The ionization energy is 5.69 eV for strontium (Sr) and 7.36 eV for ruthenium (Ru).